Computed values

We ran r2SCAN+rVV10 on VMnMgTe3 in P-6m2 and found that its E_f is -0.7 eV atom⁻¹.

We ran DFT-PBEsol on Ga3PBi2 in I-4m2 and found that its E_f is 0.0 eV atom⁻¹.

We ran DFT (r2SCAN) on Nb6Mg3O11 in P-3m1 and found that its E_f is -2.7 eV atom⁻¹.

We ran DFT (r2SCAN) on Ru2SrAs2 in I4/mmm and found that its E_f is -0.8 eV atom⁻¹.

We ran DFT (LDA) on Hf2TiC3 in Immm and found that its E_f is -0.9 eV atom⁻¹.

We ran r2SCAN+D4 on AgScC2O6 in R-3 and found that its E_f is -1.9 eV atom⁻¹.

We ran r2SCAN+rVV10 on NaLiI3 in C2/m and found that its E_f is -1.1 eV atom⁻¹.

When zinc silicon arsenide in P-42c is calculated with r2SCAN+rVV10, the E_f is -0.2 eV atom⁻¹. Experimentally, ZnSiAs2 (I-42d) has a formation enthalpy of -92.9 kJ/mol.

We ran DFT-PBEsol on Sr2BC3N3 in Cm and found that its E_f is -0.3 eV atom⁻¹.

We ran DFT (r2SCAN) on SnGa4Hg3Ac2 in P-4m2 and found that its E_f is -0.5 eV atom⁻¹.

We ran r2SCAN+D4 on PtC2O2Cl2 in P-1 and found that its E_f is -0.7 eV atom⁻¹.

We ran DFT (r2SCAN) on TaLuC2 in R-3m and found that its E_f is -0.8 eV atom⁻¹.

We ran DFT-PBE on IrHf2Ge in P21/m and found that its E_f is -0.7 eV atom⁻¹.

When Cs2TeI6 in Fm-3m is calculated with r2SCAN+rVV10, the E_f is -1.0 eV atom⁻¹.

When AgZr3Se6 in P-31m is calculated with r2SCAN+rVV10, the E_f is -1.4 eV atom⁻¹.

When potassium metasilicate in Cmc21 is calculated with DFT-PBE, the E_f is -2.3 eV atom⁻¹. In experiments on K2SiO3 (phase not stated), the formation enthalpy is -1545.1 kJ/mol (298 K).

We ran DFT-PBEsol on ordered Zr0.25Ti0.75Si in Pm and found that its E_f is -0.9 eV atom⁻¹.

We ran DFT (r2SCAN) on AlMnNi2 in I4/mmm and found that its E_f is -0.5 eV atom⁻¹. When AlMnNi2 (alloy, Pm-3m) is measured, the formation enthalpy is -128 kJ/mol (high-temperature direct reaction calorimetry).

When Ni2BeO5 in P3m1 is calculated with r2SCAN+rVV10, the E_f is -1.4 eV atom⁻¹.

When TaRhCo2 in P4/mmm is calculated with DFT (r2SCAN), the E_f is -0.2 eV atom⁻¹.

We ran HSE06+D3 on β-Cu2HgI4 in I-42m and found that its E_f is -0.3 eV atom⁻¹.

We ran r2SCAN+rVV10 on Ag3AsI6 in R3 and found that its E_f is -0.2 eV atom⁻¹.

When B2AsSb in P-4m2 is calculated with PET-OMat-S (machine-learned potential), the E_f is 0.2 eV atom⁻¹.

When rock salt strontium telluride is calculated with DFT (r2SCAN), the E_f is -2.0 eV atom⁻¹.

When Cs2BaO4 in I-42d is calculated with DFT (r2SCAN), the E_f is -1.6 eV atom⁻¹.

We ran HSEsol on Cd2SiTe4 in I-4 and found that its E_f is -0.3 eV atom⁻¹.

When CuReHf2 in Fm-3m is calculated with r2SCAN+rVV10, the E_f is -0.3 eV atom⁻¹.

When Au7Ag9S8 in R-3m is calculated with DFT (r2SCAN), the E_f is -0.1 eV atom⁻¹.

We ran DFT-PBEsol on TiPbS2 in R-3m and found that its E_f is -1.1 eV atom⁻¹.

When antiperovskite AlTi3C is calculated with DFT-PBEsol, the E_f is -0.6 eV atom⁻¹.

When Ti2AlAgS6 in P-31m is calculated with DFT (r2SCAN), the E_f is -1.2 eV atom⁻¹.

When Al5Ni2Li in I4/mmm is calculated with DFT (r2SCAN), the E_f is -0.3 eV atom⁻¹.